Computed values

Within r2SCAN, cubic MgSe4Zn3 [P-43m] (absolute temperature 600 K) is found to have a lattice thermal conductivity (k_L) of 5.7 W m-1 K-1, a κ_lat without phonon-isotope scattering of 5.8 W m-1 K-1, a phonon thermal conductivity for a grain size of 100 nm of 3.5 W m-1 K-1, a phonon thermal diffusivity of 3.3 mm²/s, an isochoric heat capacity Cv of 1.73 MJ/(m³ K) and a heat-capacity-weighted anharmonic phonon linewidth as a percentage of frequency of 2.4.
trigonal Be2MgN2 [P-3m1] (absolute temperature 600 K) was studied in r2SCAN, where its κ_L,a equals 21 W m-1 K-1, its lattice thermal conductivity along the b axis equals 21 W m-1 K-1 and its lattice part of the thermal conductivity along c equals 12 W m-1 K-1.
Within r2SCAN, tetragonal AlCu2GaSe4 [I-4] (absolute temperature 600 K) is found to have a lattice thermal conductivity (k_L) of 3.0 W m-1 K-1, a κ_lat without phonon-isotope scattering of 3.0 W m-1 K-1, a phonon thermal conductivity for a grain size of 100 nm of 1.6 W m-1 K-1, a phonon thermal diffusivity of 1.6 mm²/s, an isochoric heat capacity Cv of 1.87 MJ/(m³ K) and a heat-capacity-weighted anharmonic phonon linewidth as a percentage of frequency of 4.5.
Within r²SCAN+rVV10, orthorhombic In2Te3 [Imm2] (absolute temperature 300 K) is found to have a κ_L,a of 2.9 W m-1 K-1, a lattice thermal conductivity along the b axis of 1.4 W m-1 K-1 and a lattice part of the thermal conductivity along c of 1.2 W m-1 K-1. When In2Te3 (β, F-43m) is measured, the thermal conductivity is 0.695 W/(m K) (300 K). When In2Te3 (β, sphalerite, F-43m) is measured, the thermal conductivity is 0.695 W/(m K) (300 K, lattice part).
tetragonal BiCrO6Sn [P42nm] (absolute temperature 300 K) was studied in r²SCAN+U, where its κ_L,a equals 20 W m-1 K-1, its lattice thermal conductivity along the b axis equals 20 W m-1 K-1 and its lattice part of the thermal conductivity along c equals 22 W m-1 K-1.
AgGa3As2Se2 [P-4m2] (at 300 K) was studied in r2SCAN, where its κ_L,a equals 2.9 W m-1 K-1, its lattice thermal conductivity along the b axis equals 2.9 W m-1 K-1 and its lattice part of the thermal conductivity along c equals 0.93 W m-1 K-1.
Within r²SCAN+rVV10, CuMnIn2Te4 [I-42m] (at 300 K) (remark: metallic, and in good metals electrons carry most of the heat; the lattice part leaves out scattering by electrons, so may be too high) is found to have a κ_L,a of 1.7 W m-1 K-1, a lattice thermal conductivity along the b axis of 1.7 W m-1 K-1 and a lattice part of the thermal conductivity along c of 1.4 W m-1 K-1.
Within r2SCAN, warwickite BMgO4Sc (absolute temperature 600 K) is found to have a κ_L,a of 3.3 W m-1 K-1, a lattice thermal conductivity along the b axis of 4.2 W m-1 K-1 and a lattice part of the thermal conductivity along c of 3.2 W m-1 K-1.
orthorhombic As2O5 (absolute temperature 300 K) was studied in r2SCAN, where its lattice thermal conductivity (k_L) equals 4.6 W m-1 K-1, its κ_lat without phonon-isotope scattering equals 4.7 W m-1 K-1, its phonon thermal conductivity for a grain size of 100 nm equals 3.5 W m-1 K-1, its phonon thermal diffusivity equals 2.0 mm²/s, its isochoric heat capacity Cv equals 2.31 MJ/(m³ K) and its heat-capacity-weighted anharmonic phonon linewidth as a percentage of frequency equals 1.7.
rhombohedral MnO3S [R-3] (absolute temperature 300 K) was studied in r²SCAN+U, where its κ_L,a equals 2.2 W m-1 K-1, its lattice thermal conductivity along the b axis equals 2.2 W m-1 K-1 and its lattice part of the thermal conductivity along c equals 2.7 W m-1 K-1.
Within r²SCAN+rVV10, triclinic AuO3Se [P-1] (absolute temperature 300 K) is found to have a κ_L,a of 4.9 W m-1 K-1, a lattice thermal conductivity along the b axis of 1.6 W m-1 K-1 and a lattice part of the thermal conductivity along c of 3.3 W m-1 K-1.
orthorhombic BiCu3Se4 [Pmn21] (absolute temperature 300 K) was studied in r2SCAN (remark: metallic, and in good metals electrons carry most of the heat; the lattice part leaves out scattering by electrons, so may be too high), where its lattice thermal conductivity (k_L) equals 1.3 W m-1 K-1, its κ_lat without phonon-isotope scattering equals 1.3 W m-1 K-1, its phonon thermal conductivity for a grain size of 100 nm equals 1.0 W m-1 K-1, its phonon thermal diffusivity equals 0.74 mm²/s, its isochoric heat capacity Cv equals 1.71 MJ/(m³ K) and its heat-capacity-weighted anharmonic phonon linewidth as a percentage of frequency equals 3.2.
rhombohedral NaS2Sm [R-3m] (absolute temperature 300 K) was studied in r2SCAN, where its lattice thermal conductivity (k_L) equals 3.6 W m-1 K-1, its κ_lat without phonon-isotope scattering equals 3.7 W m-1 K-1, its phonon thermal conductivity for a grain size of 100 nm equals 2.6 W m-1 K-1, its phonon thermal diffusivity equals 2.2 mm²/s, its isochoric heat capacity Cv equals 1.64 MJ/(m³ K) and its heat-capacity-weighted anharmonic phonon linewidth as a percentage of frequency equals 2.4.
trigonal CaP2Zn2 [P-3m1] (absolute temperature 300 K) was studied in r2SCAN, where its κ_L,a equals 7.1 W m-1 K-1, its lattice thermal conductivity along the b axis equals 7.1 W m-1 K-1 and its lattice part of the thermal conductivity along c equals 4.8 W m-1 K-1. Experimentally, it has a thermal conductivity of 3.3 W/(m K) (295 K, experimental lattice thermal conductivity).
Within r2SCAN, MgSn(BO3)2 [R-3] (at 300 K) is found to have a lattice thermal conductivity (k_L) of 16 W m-1 K-1, a κ_lat without phonon-isotope scattering of 17 W m-1 K-1, a phonon thermal conductivity for a grain size of 100 nm of 9.2 W m-1 K-1, a phonon thermal diffusivity of 6.0 mm²/s, an isochoric heat capacity Cv of 2.64 MJ/(m³ K) and a heat-capacity-weighted anharmonic phonon linewidth as a percentage of frequency of 0.78.
Within r2SCAN, YScS3 [Pnma] (at 600 K) is found to have a lattice thermal conductivity (k_L) of 1.3 W m-1 K-1, a κ_lat without phonon-isotope scattering of 1.3 W m-1 K-1, a phonon thermal conductivity for a grain size of 100 nm of 1.2 W m-1 K-1, a phonon thermal diffusivity of 0.67 mm²/s, an isochoric heat capacity Cv of 1.90 MJ/(m³ K) and a heat-capacity-weighted anharmonic phonon linewidth as a percentage of frequency of 5.3.
arsenopyrite AsFeS (absolute temperature 600 K) was studied in r2SCAN, where its lattice thermal conductivity (k_L) equals 14 W m-1 K-1, its κ_lat without phonon-isotope scattering equals 14 W m-1 K-1, its phonon thermal conductivity for a grain size of 100 nm equals 8.9 W m-1 K-1, its phonon thermal diffusivity equals 4.9 mm²/s, its isochoric heat capacity Cv equals 2.79 MJ/(m³ K) and its heat-capacity-weighted anharmonic phonon linewidth as a percentage of frequency equals 0.60.
Mg5VO6 [C2/m] (at 300 K) was studied in r²SCAN+U, where its lattice thermal conductivity (k_L) equals 31 W m-1 K-1, its κ_lat without phonon-isotope scattering equals 32 W m-1 K-1, its phonon thermal conductivity for a grain size of 100 nm equals 17 W m-1 K-1, its phonon thermal diffusivity equals 9.4 mm²/s, its isochoric heat capacity Cv equals 3.27 MJ/(m³ K) and its heat-capacity-weighted anharmonic phonon linewidth as a percentage of frequency equals 0.68.
Within r2SCAN, trigonal CaO6SiTe [P312] (absolute temperature 300 K) is found to have a lattice thermal conductivity (k_L) of 14 W m-1 K-1, a κ_lat without phonon-isotope scattering of 14 W m-1 K-1, a phonon thermal conductivity for a grain size of 100 nm of 8.5 W m-1 K-1, a phonon thermal diffusivity of 5.7 mm²/s, an isochoric heat capacity Cv of 2.37 MJ/(m³ K) and a heat-capacity-weighted anharmonic phonon linewidth as a percentage of frequency of 0.86.
orthorhombic Cs2MnSnTe4 [Fddd] (absolute temperature 300 K) was studied in r²SCAN+rVV10, where its κ_L,a equals 0.78 W m-1 K-1, its lattice thermal conductivity along the b axis equals 0.34 W m-1 K-1 and its lattice part of the thermal conductivity along c equals 0.27 W m-1 K-1.
Within r2SCAN, tetragonal Rh5Sb5Ta4 [I-4] (absolute temperature 300 K) is found to have a lattice thermal conductivity (k_L) of 12 W m-1 K-1, a κ_lat without phonon-isotope scattering of 12 W m-1 K-1, a phonon thermal conductivity for a grain size of 100 nm of 5.5 W m-1 K-1, a phonon thermal diffusivity of 6.2 mm²/s, an isochoric heat capacity Cv of 1.90 MJ/(m³ K) and a heat-capacity-weighted anharmonic phonon linewidth as a percentage of frequency of 0.50.
monoclinic AgAlSTe [Cc] (absolute temperature 300 K) was studied in r²SCAN+rVV10, where its lattice thermal conductivity (k_L) equals 1.1 W m-1 K-1, its κ_lat without phonon-isotope scattering equals 1.1 W m-1 K-1, its phonon thermal conductivity for a grain size of 100 nm equals 0.77 W m-1 K-1, its phonon thermal diffusivity equals 0.71 mm²/s, its isochoric heat capacity Cv equals 1.50 MJ/(m³ K) and its heat-capacity-weighted anharmonic phonon linewidth as a percentage of frequency equals 3.3.
Within r2SCAN, monoclinic Ga2InN3 [Cc] (absolute temperature 300 K) is found to have a lattice thermal conductivity (k_L) of 65 W m-1 K-1, a κ_lat without phonon-isotope scattering of 69 W m-1 K-1, a phonon thermal conductivity for a grain size of 100 nm of 22 W m-1 K-1, a phonon thermal diffusivity of 27 mm²/s, an isochoric heat capacity Cv of 2.40 MJ/(m³ K) and a heat-capacity-weighted anharmonic phonon linewidth as a percentage of frequency of 0.24.
Within r2SCAN, monoclinic Ga7InN8 [Cm] (absolute temperature 300 K) is found to have a κ_L,a of 90 W m-1 K-1, a lattice thermal conductivity along the b axis of 98 W m-1 K-1 and a lattice part of the thermal conductivity along c of 93 W m-1 K-1.